First-principles data

Q: What does r²SCAN+U give for Be3Mn4Ge3O12Se in P-43n, cubic?
A: The shear modulus is 39.3 GPa, the E is 105 GPa, the Poisson ratio is 0.34, the mass per unit volume is 3.96 g/cm³, the inverse volume compressibility is 111 GPa and the A^U is 0.26.

Q: What does DFT (r2SCAN) give for Sr6Zr3O10S2 in P21/c, monoclinic?
A: The shear modulus is 59 GPa and the E is 148 GPa.

Task: estimate the DFT (r2SCAN) result for Y4N3S in R-3m, rhombohedral.
Answer: shear modulus 102 GPa, E 246 GPa, Poisson ratio 0.21, mass per unit volume 5.52 g/cm³, inverse volume compressibility 142 GPa and A^U 0.03

Q: What does DFT (r2SCAN) give for PdCu4Zn5 in P4/mmm?
A: The shear modulus is 33.7 GPa, the E is 93.5 GPa, the Poisson ratio is 0.39, the mass per unit volume is 8.95 g/cm³, the inverse volume compressibility is 139 GPa and the A^U is 27.

Task: estimate the r²SCAN+rVV10 result for Cd13TeS12 in R-3, rhombohedral.
Answer: shear modulus 39 GPa and E 100 GPa

Q: What does DFT (r2SCAN) give for NbCoNiRu in Pmmm, orthorhombic?
A: The shear modulus is 112 GPa, the E is 287 GPa, the Poisson ratio is 0.29, the mass per unit volume is 9.94 g/cm³, the inverse volume compressibility is 224 GPa and the A^U is 0.83.

Q: What does DFT (r2SCAN) give for Sc3Mn2IrGe3 in Amm2, orthorhombic?
A: The shear modulus is 72.4 GPa, the E is 178 GPa, the Poisson ratio is 0.23, the mass per unit volume is 7.10 g/cm³, the inverse volume compressibility is 110 GPa and the A^U is 0.09.

Q: What does DFT (r2SCAN) give for Sc4CuIn3 in P4/mmm?
A: The shear modulus is 39.5 GPa, the E is 101 GPa, the Poisson ratio is 0.28, the mass per unit volume is 5.81 g/cm³, the inverse volume compressibility is 76.8 GPa and the A^U is 1.3.

Task: estimate the DFT (r2SCAN) result for Sm2O3 in C2/m, monoclinic.
Answer: shear modulus 59.9 GPa, E 158 GPa, Poisson ratio 0.32, mass per unit volume 7.74 g/cm³, inverse volume compressibility 139 GPa and A^U 1.0
In the lab, it shows a shear modulus of 54.8 GPa (polycrystal, room-temperature moduli extrapolated linearly to zero porosity), a Young's modulus of 150 GPa (polycrystal, fit of published measurements to zero porosity and 0 degC), a density of 7.43 g/cm³ (monoclinic) and a bulk modulus of 153 GPa (powder, pressure-volume equation of state). In the lab, Sm2O3 (phase not stated) shows a Poisson's ratio of 0.32 (293 K).

Q: What does DFT (r2SCAN) give for Ca2CuTaO6 in P21/m, monoclinic?
A: The shear modulus is 64.3 GPa, the E is 164 GPa, the Poisson ratio is 0.28, the mass per unit volume is 5.88 g/cm³, the inverse volume compressibility is 107 GPa and the A^U is 2.0.

Q: What does r²SCAN+rVV10 give for Sc2SnSe4 in Fd-3m, cubic?
A: The shear modulus is 4.3 GPa, the E is 12.6 GPa, the Poisson ratio is 0.46, the mass per unit volume is 4.57 g/cm³, the inverse volume compressibility is 55.3 GPa and the A^U is 0.00.

Task: estimate the r²SCAN+rVV10 result for ZrIrSi in Pnma, orthorhombic.
Answer: shear modulus 123 GPa and E 311 GPa

Task: estimate the DFT (r2SCAN) result for ZrFe3B2 in P6/mmm, hexagonal.
Answer: shear modulus 105 GPa, E 266 GPa, Poisson ratio 0.26, mass per unit volume 7.22 g/cm³, inverse volume compressibility 187 GPa and A^U 0.35

Q: What does DFT (r2SCAN) give for ScMgIn in P63/mmc, hexagonal?
A: The shear modulus is 39 GPa and the E is 96 GPa.

Q: What does DFT (r2SCAN) give for SrCaGe2 in Pmc21, orthorhombic?
A: The shear modulus is 33.5 GPa, the E is 81.1 GPa, the Poisson ratio is 0.21, the mass per unit volume is 4.24 g/cm³, the inverse volume compressibility is 46.3 GPa and the A^U is 0.16.

Q: What does DFT (r2SCAN) give for ScCo6Ge4Si2 in P6/mmm, hexagonal?
A: The shear modulus is 121 GPa, the E is 299 GPa, the Poisson ratio is 0.24, the mass per unit volume is 7.66 g/cm³, the inverse volume compressibility is 189 GPa and the A^U is 0.24.